Computed values

An O_F center in F2OPt in Pca21 (4a position, fractional coordinates 0.16, 0.73, 0.17, equilibrated with the crystal's decomposition phases) was studied in r²SCAN+rVV10 with HSE06 band edges (remark: further charges may be stable), where its formation energy in the 0 charge state with the Fermi level at the valence band maximum equals 0.71 eV and its formation energy in the -1 charge state with the Fermi level at the valence band maximum equals 2.63 eV.
Within r²SCAN, Co2Np in R3m is found to have a Np 6d partial density of states at the Fermi level per eV per Np atom of 0.26, a Np 5f partial density of states at the Fermi level per eV per Np atom of 1.34 and a Co 3d partial density of states at the Fermi level per eV per Co atom of 0.94.
An O_Se center in 1T-HfSe2 (growth conditions giving the lowest defect formation energy) was studied in r²SCAN+rVV10 with HSE06 band edges, where its formation energy in the 0 charge state with the Fermi level at the valence band maximum equals 0.63 eV.
GaNb4Te8 in R3m was studied in r²SCAN+rVV10, where its NV (300 K) equals 2.2e+20 cm⁻³, its energy offset ΔE to the next same-spin valence band equals 0.17 eV and its depth of the opposite-spin valence-band top below the VBM equals 0.12 eV.
Within r²SCAN+rVV10, Pt2Si(101) [I4/mmm] on top of Ge(111) [Fd-3m] is found to have a d_min (film–substrate) of 2.42 Å.
SrCuNiP2 in I-4m2 was studied in HSE12s+SOC, where its theoretical E_gap equals 0.00 eV.
Within a hybrid's calculation of manganese's light (HSE06 ΔSCF on r²SCAN+U's structure, scaled to measurement), ClGaMgS3Zn in P21/c is found to have a Mn²⁺ photoluminescence (PL) energy of 1.57 eV.
rock-salt PbSe in Fm-3m was studied in r²SCAN, where its band gap Eg neglecting spin-orbit coupling (r2SCAN) equals 0.60 eV. Measurements on it find a band gap of 0.27 eV (cubic, 300 K).